Calculated properties

According to HSE06, NASICON-type LiZr$_2$(PO$_4$)$_3$ [R-3c] has a theoretical energy band gap of 6.15 eV.
According to r2SCAN, LiZrSe$_2$ [P-3m1] has a pressure coefficient of the highest-frequency mode of 11.9 cm-1/GPa, a mode Grüneisen parameter of the highest-frequency phonon of 2.05, a minimum mode Grüneisen parameter for frequencies at or above 50 cm-1 of 0.83 and a K of 55 GPa.
According to r2SCAN + SOC, MnAl$_2$Ge [Cmcm] has a MAE density of 0.12 MJ/m³ and a magnetic anisotropy energy (MAE) of 0.045 meV per magnetic atom.
At the r2SCAN and r2SCAN+rVV10 level, Tl$_2$Au$_2$P$_2$Se$_6$ [C2/m] shows an ε$_{inf}$ of 8.34, an ionic part of the relative permittivity of 8.69, a refractive index n of 2.89, a Δn of 0.110, a below-bandgap Fresnel reflectance of 0.236 and an electronic dipole polarizability of 53.0 Å³ per formula unit.
At the r2SCAN+rVV10 level, AuSn(10-10) on top of Gd$_2$Ti$_2$O$_7$(110) (remark: this method failed a lab check: work of separation) shows an ideal work of separation of 0.60 J/m2.
According to PBEsol+DMFT, CoCu$_5$ [Cmmm] has a maximum PM-phase persistent d-shell moment of 1.266 μ_B, a maximum equal-time d-shell moment of 1.687 μ_B and a QP mass enhancement of 3.898.
According to r2SCAN+rVV10, Cr$_2$AlC(10-10) on top of Ba$_2$ZnO$_3$(010) has a shortest distance across the interface of 1.81 Å and an interface dipole of 3.90 eV.
At the r2SCAN+rVV10 level, a-Sb$_{36}$Te$_{38}$Se$_{26}$ (remark: a learned potential made the glass) shows a harmonic heat capacity at 100 K of 0.181 J g⁻¹ K⁻¹, a harmonic heat capacity at 150 K of 0.201 J g⁻¹ K⁻¹, a harmonic heat capacity at 200 K of 0.209 J g⁻¹ K⁻¹, a harmonic heat capacity at 250 K of 0.213 J g⁻¹ K⁻¹, a harmonic heat capacity at 300 K of 0.216 J g⁻¹ K⁻¹ and a harmonic heat capacity at 400 K of 0.218 J g⁻¹ K⁻¹.
Measurements on NiSi (Pnma) find a highest zone-centre phonon of 398 cm⁻¹ (film, Raman scattering at room temperature). According to HSE06, NiSi [Pmmn] (remark: without LO-TO splitting) has a maximum zone-center phonon frequency (no LO-TO splitting) of 419 1/cm.